Computed values

TlCuVCl5 [C2/c]
functional: r²SCAN+U+rVV10
volume: 23.8 Å^3/atom

AlNiSc2 [Pmm2]
functional: r2SCAN
volume: 17.7 Å^3/atom

akimotoite (MgSiO3) [R-3]
functional: B3LYP
volume: 8.9 Å^3/atom
measured: volume = 8.75 Å³/atom (diffraction)

V6Al2Sn [C2/m]
functional: r2SCAN
volume: 14.9 Å^3/atom

orthorhombic bismuth(III) sulfide
functional: OFR2
volume: 24.8 Å^3/atom
measured: volume = 25.35 Å³/atom (diffraction)

AgCaBa [I4mm]
functional: r2SCAN
volume: 36.7 Å^3/atom

Na2HI [P4/mmm]
functional: r2SCAN
volume: 27.4 Å^3/atom

Zn0.25Fe0.75Cr2O4 [Fd-3m], random alloy
functional: r²SCAN+U
volume: 10.5 Å^3/atom

terbium vanadate [I41/amd]
functional: rev-vdW-DF2
volume: 13.5 Å^3/atom
measured: volume = 13.58 Å³/atom (diffraction)

Ta2TiN [P4/nmm]
functional: r2SCAN
volume: 14.1 Å^3/atom

antifluorite magnesium silicide
functional: PBE
volume: 21.5 Å^3/atom
measured: volume = 21.22 Å³/atom (diffraction)

AgCa2LiCl6 [R3], at 0.5 GPa
functional: vdW-DF
volume: 26.1 Å^3/atom

SnNb5 [P2/m]
functional: r²SCAN+rVV10+SOC
volume: 18.4 Å^3/atom

NpSc3K3Te8 [R-3m]
functional: r²SCAN+rVV10
volume: 34.3 Å^3/atom

TaZr3N4 [Pm-3m]
functional: r2SCAN
volume: 11.7 Å^3/atom

CoCu2SiS4 [Pc]
functional: PBEsol
remark: not the ground state
volume: 17.0 Å^3/atom
measured: CoCu2SiS4 (I-42m): volume = 17.87 Å³/atom (diffraction)

K9Sr2Si3O15N [R3]
functional: r2SCAN
volume: 17.3 Å^3/atom

Ru2Ho3Ge3 [Cmcm]
functional: r2SCAN
volume: 19.7 Å^3/atom

Ca2Pd2Pt2As3 [I-4m2]
functional: r2SCAN
volume: 19.7 Å^3/atom

Mg2BiSe3F [P-6m2]
functional: r²SCAN+rVV10
volume: 20.4 Å^3/atom

Sc3Se2P2 [C2/m]
functional: N12
volume: 20.6 Å^3/atom

PbSi5C4Ge2 [P3m1]
functional: r²SCAN-L
volume: 14.8 Å^3/atom

Zn2HgMgTe4 [Amm2]
functional: PBEsol
volume: 30.9 Å^3/atom

MnLi3O2F2 [Cmmm]
functional: r²SCAN+U
volume: 8.7 Å^3/atom

Ta2ScSr3O9 [P-3m1]
functional: r2SCAN
volume: 13.2 Å^3/atom

TiGaCdLaO6 [Pc]
functional: r²SCANh
volume: 11.4 Å^3/atom

La3YRh4 [Cm]
functional: MACE-MPA-0 (machine-learned potential)
volume: 23.4 Å^3/atom

C16H13ClO2 [P21]
functional: r²SCAN+rVV10
volume: 9.7 Å^3/atom

Mo2Ta2CN3 [Pm]
functional: PBEsol
volume: 10.3 Å^3/atom

MnP-type platinum monogermanide, (001) biaxial strain, ε = -3%
functional: HSE12s
volume: 15.7 Å^3/atom
measured: unstrained PtGe (Pnma): volume = 16.14 Å³/atom (diffraction)

C2H4N2O2 [P21/c], at 1.5 GPa
functional: rVV10
volume: 8.3 Å^3/atom
measured: C2H4N2O2 (P21/c) at ambient pressure: volume = 8.97 Å³/atom (100 K, diffraction)

Co4SiGe [Pmc21]
functional: HSEsol
remark: doubtful: the cell isn't fully relaxed
volume: 11.3 Å^3/atom